[r²SCAN] MgZr5Ir6 [Immm]: mean Bader charge (Mg) = 1.61 e, mean Bader charge (Zr) = 1.72 e, mean Bader charge (Ir) = -1.70 e
[r2SCAN+rVV10 shifted to the HSE06 gap] Tl3Br2Cl [Immm]: onset of direct absorption at 1 per μm = 2.82 eV, calculated onset above band gap = 0.03 eV, onset of direct absorption at 10 per μm = 3.81 eV, direct absorption at 589 nm = 0.00 per μm, efficiency of an ideal solar cell 0.5 μm thick by direct absorption = 6.5 %
[rVV10] zirconium tin platinum sulfide ZrSnPtS6 [No. 156], +0.75% shear, axes [1-100] and [0001]: lowest optical phonon at the zone centre (negative if imaginary) = 25.06 cm⁻¹
[r²SCAN] intermetallic TiMoCo4Ag2 [No. 115]: density of states within about 0.2 eV of the Fermi level = 0.482 states/eV per atom
[r2SCAN+rVV10] rubidium manganese thorium sulfide RbMnThS4 [No. 2]: energy above hull = 90 meV/atom, cohesive energy = 4.88 eV/atom, density = 4.58 g/cm³, formation energy with spin-orbit coupling = -1.603 eV/atom
[HSE06] Ruddlesden–Popper Ta2SrLi2O7 [No. 139]: calculated least direct gap = 4.16 eV; vs measured: Ta2SrLi2O7 (Cmcm): optical gap = 3.9 eV (roughly, at an unstated temperature, by diffuse reflectance, on a powder)
[HSE06 + spin-orbit coupling] YAuGe [P63mc]: undoped conductivity over relaxation time (300 K) = 28 ×10¹⁸ per Ω m s, undoped conductivity over relaxation time (600 K) = 33 ×10¹⁸ per Ω m s, undoped conductivity over relaxation time (900 K) = 38 ×10¹⁸ per Ω m s
[r2SCAN+rVV10] KSmS2(0001) with a Tm(0001) overlayer (remark: this method failed a lab check: work of separation): work of separation = 0.232 J/m²
[HSE06] intermetallic Pt3Pd2Cu [No. 164]: calculated band gap = 0.00 eV
[r²SCAN] ScPdPtCu [I-4m2]: interband ε2 (0.5 eV) = 4.1, interband ε2 (0.75 eV) = 12, interband ε2 (1 eV) = 21, interband ε2 (1.25 eV) = 28, interband ε2 (1.5 eV) = 26, interband ε2 (2 eV) = 26
[r²SCAN] Na5NdW4O16 [I41/a]: shear modulus = 21.9 GPa, Young's modulus = 57.9 GPa, Poisson ratio = 0.32, density = 5.45 g/cm³, hydrostatic bulk modulus = 53.5 GPa, universal anisotropy index = 0.16; vs measured: density = 5.43 g/cm³ (tetragonal, from lattice constants)
[r2SCAN+U shifted to the HSE06 gap] AgCoCrF6 [P-31c]: onset of direct absorption at 1 per μm = 4.86 eV, calculated onset above band gap = 0.15 eV, onset of direct absorption at 10 per μm = 4.93 eV, direct absorption at 589 nm = 0.00 per μm, efficiency of an ideal solar cell 0.5 μm thick by direct absorption = 0.0 %
[r²SCAN] Ni4Ge3P9 [No. 148]: magnetic moment = 0.00 μB per atom
[r²SCAN] intermetallic Sc4MgCu [No. 123]: resistivity times mean free path along worst axis = 27.1 ×10⁻¹⁶ Ω m², spin polarisation of current = -34 %
[r²SCAN] Hf2FeIr2CuGa2 [P-4m2]: electrons per atom (filled shells, Hf 5d) = 3.1, band centre from the Fermi level (filled shells, Hf 5d) = -3.09 eV, electrons per atom (filled shells, Fe 3d) = 6.8, band centre from the Fermi level (filled shells, Fe 3d) = -2.04 eV, electrons per atom (filled shells, Ir 5d) = 8.0, band centre from the Fermi level (filled shells, Ir 5d) = -3.21 eV
[r2SCAN+rVV10] Ba2UPuS6 [P21/c]: nearest neighbours (U–S) = 2.61 Å, nearest neighbours (Pu–S) = 2.73 Å, nearest neighbours (Ba–S) = 3.15 Å
[r2SCAN+rVV10 with HSE06 band edges] rock-salt PbSe [Fm-3m], Pb vacancy, in the growth that favours it most: formation energy with Fermi level at valence band top (charge 0) = 0.70 eV, formation energy with Fermi level at valence band top (charge -1) = 0.70 eV, formation energy with Fermi level at valence band top (charge -2) = 0.70 eV
[r2SCAN+rVV10] C7H7N3O [No. 14]: hole mass (at 23° from the normal to the bc plane) = 2.8 m_e, hole mass (at 14° from [10−1]) = 3.5 m_e, hole mass (along b) = 15 m_e
[HSE06 + spin-orbit coupling] In0.125Al0.5625Ga0.3125N–AlN heterointerface, coherently strained to (0001)-oriented GaN: electron barrier from the first layer into the second = 1.108 eV, calculated first layer's gap = 3.778 eV, calculated second layer's gap = 5.080 eV
[r²SCAN] Ca5Ge3H [No. 140]: magnetic moment = 0.10 μB per atom
[PBEsol] Fe (iron) [No. 225] (remark: doubtful): volume = 9.9 Å³ per atom; vs measured: volume = 11.58 Å³/atom (diffraction)
[r²SCAN] lithium molybdenum nitride LiMoN2 [No. 160] (remark: the magnetic order is undecided): magnetic moment = 0.08 μB per atom
[PBEsol] hafnium niobium vanadium oxide HfNbV2O8 [No. 8], Sc_V defect (6-fold site), 1 out of 6: density of states within about 0.4 eV of the Fermi level = 0.221 states/eV per atom, spin polarisation near the Fermi level = 93.66 %, net spin moment of the cell = 7 μB, largest spin moment on one atom = 1.233 μB
[r2SCAN+rVV10] CdI2-type silicon disulfide: electrons per atom (filled shells, Si 3p) = 2.3, electrons per atom (filled shells, S 3p) = 4.5, band centre from the valence band top (filled shells, S 3p) = -2.60 eV
[r²SCAN] intermetallic Fe2Ni9Rh [No. 123]: mean Bader charge (Fe) = 0.51 e, mean Bader charge (Ni) = -0.08 e, mean Bader charge (Rh) = -0.32 e
[LDA+U] Sc4PSb3 [Cmmm]: density of states within about 0.2 eV of the Fermi level = 0.205 states/eV per atom
[r2SCAN+U] FeKTeO6 [No. 149]: electron density of states mass = 3.5 m_e, effective density of conduction states at 300 K = 1.7e+20 per cm³, distance to the next conduction band of its spin = 0.43 eV, distance to the conduction bottom of the other spin = 0.40 eV, hole mass = 9.9 m_e, hole density of states mass = 15 m_e
[r²SCAN] intermetallic MgHf2Ni9 [No. 123]: formation energy = -0.34 eV per atom
[HSE06] AgMg3C4O12 [No. 5]: electronic permittivity = 3.76, refractive index = 1.94, birefringence = 0.503, reflectance below the gap = 0.102, electronic polarisability = 23.1 Å³ per formula unit
[r²SCAN] intermetallic Ag8ZnAl2 [No. 12]: interband ε2 (0.5 eV) = 93, interband ε2 (0.75 eV) = 49, interband ε2 (1 eV) = 35, interband ε2 (1.25 eV) = 17, interband ε2 (1.5 eV) = 9.3, interband ε2 (2 eV) = 8.1
[PBEsol] Rh5CoAl4, (110) film, about 8 Å thick: density of states within about 0.2 eV of the Fermi level = 0.699 states/eV per atom, spin polarisation near the Fermi level = -27.86 %, largest spin moment on one atom = 2.085 μB
[r²SCAN] intermetallic SrIr6In12 [No. 166]: nearest neighbours (Ir–In) = 2.69 Å, nearest neighbours (Sr–In) = 3.56 Å